First-principles data

* CaIrGe2Si [I4mm]: r2SCAN volume 19 Å^3/atom
* Sc₁₂Co₆Al [Im3̄, cubic]: r2SCAN volume 19 Å^3/atom
* Cs₂CaCdSb₂ [P4̄m2, tetragonal]: N12 volume 39 Å^3/atom
* HfZrIr₄Ga₂ [Cmmm, orthorhombic]: HSE06 volume 16 Å^3/atom
* Ta2WCN2 [Pm]: r2SCAN volume 11 Å^3/atom
* CsRb₃K₂As₂ [P3m1, trigonal], uniaxial strain ∥ [0001]: +2%: PBEsol volume 41 Å^3/atom
* ZnMoCl₆ [R3̄, rhombohedral]: PBEsol volume 21 Å^3/atom
* Cs₂PaU₃O₁₂ [R3̄m, rhombohedral]: r2SCAN volume 20 Å^3/atom
* Ag₂BiS₃ [P1̄, triclinic]: r2SCAN volume 21 Å^3/atom
* KGaSnS₄ [I4̄, tetragonal]: PBEsol+D3(BJ) volume 26 Å^3/atom
* PbHgS₂ [P3m1, trigonal], under an applied pressure of 2 GPa: SevenNet-l3i5 (machine-learned potential) volume 30 Å^3/atom
* SrMgAgSn2 [I-4m2], -1.5% uniaxial strain along [001]: r2SCAN volume 26 Å^3/atom
* SrMg₂Ge₂ [I4/mmm, tetragonal]: PET-OMat-S (machine-learned potential) volume 24 Å^3/atom
* Bi₂S₃ [P2₁/c, monoclinic]: LDA volume 24 Å^3/atom; vs lab value: Bi2S3 (Pnma): volume 25.11 Å³/atom (diffraction)
* NbS2 [P63/mmc], -1% uniaxial strain along [11-20]: r²SCAN+D3(BJ) volume 19 Å^3/atom
* Y₅Pd₄In [P4/mmm, tetragonal]: r2SCAN volume 22 Å^3/atom
* wurtzite AlP: r2SCAN volume 21 Å^3/atom
* TlSrLaBr₆ [P3̄1c, trigonal]: r²SCAN+rVV10 volume 39 Å^3/atom
* C6H16O14 [P-1], -1.5% biaxial strain in the (001) plane: rVV10 volume 7 Å^3/atom; vs lab value: unstrained C6H16O14 (P-1): volume 7.50 Å³/atom (295 K, diffraction)
* ordered W₀.₂₅Mo₀.₇₅ [C2/m, monoclinic]: HSE06 volume 16 Å^3/atom
* MnGaF₅ [C2/c, monoclinic]: r²SCAN+U volume 13 Å^3/atom
* PtPdCuGa [P4mm]: HSEsol volume 14 Å^3/atom
* EuAl₂Br₈ [P2/c, monoclinic]: r²SCAN+rVV10 volume 33 Å^3/atom
* Sr2AuGe2 [C2/m]: r2SCAN volume 27 Å^3/atom